Computed values

Calculations on the Fm-3m NaH(100)/F-43m GaAs(110) interface with r²SCAN+rVV10 yield a work of separation of 0.546 J m-2, a shortest distance across the interface of 1.61 angstrom and an interfacial dipole shift of -2.16 eV.
Calculations on V3MoO6 (R3, rhombohedral) with r²SCAN+U yield a largest sphere-integrated spin magnetic moment of 1.61 μ_B.
Calculations on SrSc2In9 (P4/mmm, tetragonal) with r²SCAN yield an unscreened free-electron (Drude) plasma energy of 5.31 eV, a position of the lowest plasmon resonance of 11.86 eV, a Q_LSP (−ε′/ε″) at 633 nm of 0.81, a percentage of solar radiation absorbed by an opaque slab of 28 %, a daylight transmittance of a 10 nm film of 20 % and a bandwidth of hyperbolic dispersion of 0.00 eV.
With r²SCAN, we obtain for Cs4BaCa3F12 (Im-3m) a mean Bader atomic volume of cesium of 35.0 Å³, a mean Bader atomic volume of barium of 22.6 Å³, a mean Bader atomic volume of calcium of 11.7 Å³ and a mean Bader atomic volume of fluorine of 17.1 Å³.
Calculations on the (110) surface of Mn2CoZn (F-43m) (8.0 Å film) with TASK (remark: doubtful) yield a workfunction of 4.0 eV.
With r²SCAN+U, we obtain for Cu6IrO8Cl (Fm-3m) an abs(m_spin) on Cu (SOC) of 0.64 μ_B.
With r²SCAN, we obtain for YAg6Al4 (P-6m2, hexagonal) a R at λ = 450 nm of 54 %, a R at λ = 550 nm of 61 %, a R at λ = 633 nm of 60 % and a R at λ = 650 nm of 60 %.
Calculations on MgInSn2 (P4/mmm, tetragonal) with r²SCAN yield a real part of the dielectric constant at a wavelength of 633 nm of -33 and an imaginary dielectric function ε2(633 nm) of 22.
With PET-MAD-S 1.6 (machine-learned potential), we obtain for Mg2TlAl2 (P2/m, monoclinic) an average volume per atom of 21 Å³/atom.
Calculations on ordered Sr0.5Ca0.5N2 (I41/amd, tetragonal) with r²SCAN yield a calculated bandgap energy of 0.0 eV.
With r²SCAN+rVV10, we obtain for the (100) face of Te2SeO7 (Pmn21, orthorhombic) (terminated by O (out of TeO), with Te (out of TeO), O, SeO3, O, TeO, TeO and O beneath, from the bulk band edges) a VBM depth below vacuum of 7.1 eV.
With r²SCAN, we obtain for YPd7Sn2 (I4/mmm, tetragonal) a Drude plasma frequency of 4.45 eV, a square root of the mean-square Fermi velocity of 6.60 ×10⁵ m/s, a λ × ρ0 of 17.9 ×10⁻¹⁶ Ω m², a minimum unscreened plasma frequency of 4.40 eV, a highest plasma frequency ωp in any direction of 4.55 eV and a ρ0λ along the best axis of 16.6 ×10⁻¹⁶ Ω m².
With r²SCAN+rVV10, we obtain for RbSrDyCl6 (P-31c, trigonal) a closest Dy–Cl contact distance of 2.64 angstrom, a closest Sr–Cl contact distance of 2.88 angstrom and a closest Rb–Cl contact distance of 3.24 angstrom.
With LAK, we obtain for TiWRu6Al4 (Pmmm, orthorhombic) (superlattice period 1 + 1) an electronic DOS in a window of about ±0.4 eV centered on the Fermi energy of 0.420 states/eV per atom.
With LDA, we obtain for Mg2V2O7 (C2/m, monoclinic) (at the lattice parameters of Cd2V2O7) a calculated direct band gap of 2.868 eV.
With r²SCAN, we obtain for the (001) face of CrB-type SrSi (terminated by a half-occupied layer of SrSi, with SrSi beneath) a mean in-plane tensile surface stress of 0.9 N/m.
Calculations on NbFeAl (Amm2, orthorhombic) with r²SCAN yield a degree of current spin polarization (negative when minority-spin dominated) of 23 %, a minimum plasma frequency over all directions of 1.94 eV, a largest plasma energy ħω_p along any direction of 2.18 eV, a ρλ of 26.2 10⁻¹⁶ Ω m², a minimum ρλ over the transport axes of 23.5 10⁻¹⁶ Ω m² and a highest ρλ among the transport axes of 27.8 10⁻¹⁶ Ω m².
Calculations on the interface between Ru2Si and c-BN(001) with r²SCAN yield an interfacial energy of 4.38 J m-2.
Calculations on BaSrBiI (R3m, rhombohedral) with HISS yield a lowest zone-center optical phonon frequency (negative if imaginary) of 45.81 cm⁻¹.
With r²SCAN, we obtain for ScTaB4 (P6/mmm, hexagonal) a density of states at the Fermi energy of 0.13 per eV per atom.
With HSE06, we obtain for the (001) face of IOF3 (P212121, orthorhombic) (F-terminated, with F and I beneath, from the bulk band edges) a surface EA of 4.8 eV.
Calculations on CsCrP2O2Se5 (P1, triclinic) with r²SCAN+rVV10 yield an electron density-of-states effective mass of 5.3 mₑ, an effective conduction band density of states (300 K) of 3e+20 cm^-3, an energy distance to the next-lowest conduction band with the same spin orientation of 0.21 eV, a valence-band hole effective mass of 5.7 mₑ, a hole density-of-states effective mass of 6.3 mₑ and a Nv at 300 K of 4e+20 cm^-3.
With r²SCAN+rVV10, we obtain for amorphous Si0.56Mg0.32Y0.12O1.62 (remark: a learned potential made the glass) a dens. of 2.96 g/cm^3.
With r²SCAN+rVV10, we obtain for C6H6CuN2O4 (C2/c, monoclinic) an average volume per atom of 9 Å³/atom. Experiment gives it a volume of 10.01 Å³/atom (295 K, diffraction).